First-principles data

We ran r2SCAN meta-GGA on CaCuF4 (I4/mcm) (600 K) and found that its lattice thermal conductivity (a) is 2.6 W/(m K), its lattice thermal conductivity (b) is 2.6 W/(m K) and its lattice thermal conductivity (c) is 2.8 W/(m K).
When BeCdHgS3 (Cm) is calculated with GGA-PBEsol, the volume is 20.8 Å³/atom.
When La3Ag (Pm-3m) is calculated with r²SCAN+rVV10, the formation energy is 0.01 eV/atom.
When Pd5AgGe (P4/mmm) is calculated with r2SCAN meta-GGA, the unscreened plasma energy of free electrons is 5.26 eV, the least unscreened plasma energy over polarisations is 4.74 eV, the plasmonic quality −ε1/ε2 at 633 nm is 0.33, the sunlight absorbed by an opaque piece is 37 %, the daylight through a 10 nm film is 27 % and the width of hyperbolic range is 0.00 eV.
We ran r2SCAN meta-GGA on Hf4GaC2Sb (P-6m2) and found that its plasma frequency is 4.36 eV, its rms Fermi velocity is 6.04 ×10⁵ m/s, its resistivity times mean free path is 16.1 ×10⁻¹⁶ Ω m², its lowest plasma frequency is 2.38 eV, its highest plasma frequency is 5.07 eV and its resistivity times mean free path along best axis is 12.2 ×10⁻¹⁶ Ω m².
When La4PdPS2 (P2/m) is calculated with r2SCAN meta-GGA, the density is 5.855 g/cm³, the mean distance to the nearest neighbour is 2.975 Å, the lattice constant a is 7.329 Å, the lattice constant b is 4.207 Å, the lattice constant c is 7.353 Å and the β of the conventional cell is 108.7 °.
When BiGeRuO7 (P-1) is calculated with r²SCAN+rVV10, the formation energy is -1.24 eV/atom.
We ran r²SCAN with HSE06 band edges on the point defect O_i in monoclinic Bi4Ti3O12 (remark: further charges may be stable) and found that its zero phonon line (hole capture at charge -1) is 2.14 eV and its relaxation energy (hole capture at charge -1) is 1.96 eV.
When Y7O7Te2Cl2F (R3m) is calculated with r²SCAN+rVV10, the volume is 18.0 Å³/atom.
We ran r²SCAN+rVV10 shifted to the HSE06 gap on HfGeSe6 (C2/m) and found that its calculated onset above band gap is 0.12 eV, its onset of direct absorption at 10 per μm is 1.40 eV, its direct absorption at 589 nm is 33 per μm and its efficiency of an ideal solar cell 0.5 μm thick by direct absorption is 20.4 %.
When La vacancy in Ruddlesden-Popper SrLa2Al2O7 (I4/mmm) (in the growth that favours it most) is calculated with r²SCAN with HSE06 band edges (remark: further charges may be stable), the formation energy with Fermi level at valence band top (charge -1) is 6.84 eV, the formation energy with Fermi level at valence band top (charge -2) is 6.88 eV and the formation energy with Fermi level at valence band top (charge -3) is 8.34 eV.
We ran r²SCAN+rVV10 on Rb2NaTaSe4 (Fddd) and found that its energy above hull is 98 meV/atom, its cohesive energy is 3.93 eV/atom, its density is 4.15 g/cm³ and its formation energy with spin-orbit coupling is -1.189 eV/atom.
When LaAsS (Pnma) is calculated with r²SCAN with spin–orbit coupling (remark: The undoped crystal's own electrons and holes change the coefficient by 10 μV/K or more up to 10¹⁸ per cm³ at 300 K, up to 10¹⁹ at 600 K and up to 10²⁰ at 900 K, and the second set's often at heavier doping and lower temperature too. Those values, of which some even have their sign reversed, hang on the gap, and on giving electrons and holes the same relaxation time. r2SCAN usually makes a gap too narrow. HSE06 gives these bands a gap of 0.10 eV), the undoped conductivity over relaxation time (a, 300 K) is 0.017 ×10¹⁸ per Ω m s, the undoped conductivity over relaxation time (a, 600 K) is 0.083 ×10¹⁸ per Ω m s, the undoped conductivity over relaxation time (a, 900 K) is 0.21 ×10¹⁸ per Ω m s, the undoped conductivity over relaxation time (b, 300 K) is 2.8 ×10¹⁸ per Ω m s, the undoped conductivity over relaxation time (b, 600 K) is 12 ×10¹⁸ per Ω m s and the undoped conductivity over relaxation time (b, 900 K) is 23 ×10¹⁸ per Ω m s.
When cubic Pt (111) on a cubic Li2Se (111) substrate is calculated with r²SCAN+rVV10 (remark: this method failed a lab check: work of separation), the work of separation is 1.02 J/m².
When MgCo2Mn4O12 (C2) is calculated with r²SCAN+U+rVV10, the magnetic moment is 0.63 μB/atom.
We ran r²SCAN+rVV10 with HSE06 band edges on tetragonal Ba2HfS4 (001) covered by orthorhombic Ca2Ge (001) and found that its valence offset (film less substrate) is 2.27 eV and its conduction offset (film less substrate) is 1.34 eV.
When MnSnO3 (R-3c) is calculated with r²SCAN+U shifted to the HSE06 gap, the calculated onset above band gap is 0.35 eV, the onset of direct absorption at 10 per μm is 4.79 eV, the direct absorption at 589 nm is 0.00 per μm and the efficiency of an ideal solar cell 0.5 μm thick by direct absorption is 5.4 %.
We ran r2SCAN meta-GGA on Sr2Au3Sn (Pmm2) and found that its resistivity times mean free path along worst axis is 24.3 ×10⁻¹⁶ Ω m².
We ran DFT-LDA on the (100) surface of In3BiTe4 (I4/mmm) (12.5 Å film) (remark: doubtful: it includes the strain energy of another functional's geometry) and found that its surface energy is 0.36 J/m2.
We ran r²SCAN+U on MnTiO4 (I-4m2) and found that its shear modulus is 77.5 GPa, its Young's modulus is 205 GPa, its Poisson ratio is 0.32, its density is 4.23 g/cm³, its hydrostatic bulk modulus is 188 GPa and its universal anisotropy index is 0.82.
We ran r2SCAN meta-GGA on Sc6PdSi2 (P-62m) and found that its mean Bader charge (Sc) is 1.35 e, its mean Bader charge (Pd) is -3.14 e and its mean Bader charge (Si) is -2.47 e.
We ran r²SCAN+rVV10 on C5H11N2O5P (P-1) and found that its field gradient Vzz (P) is -3.22 ×10²¹ V/m² and its field gradient's asymmetry (P) is 0.48.
When TaNi3Se4 (P-43m) is calculated with r2SCAN meta-GGA, the elastic constant (C11) is 84.8 GPa, the elastic constant (C12) is 24.1 GPa and the elastic constant (C44) is 13.4 GPa.
We ran r2SCAN meta-GGA on C36 ScFe2 and found that its volume is 14.6 Å³/atom. Experimentally, ScFe2 (Fd-3m) has a volume of 14.53 Å³/atom (diffraction).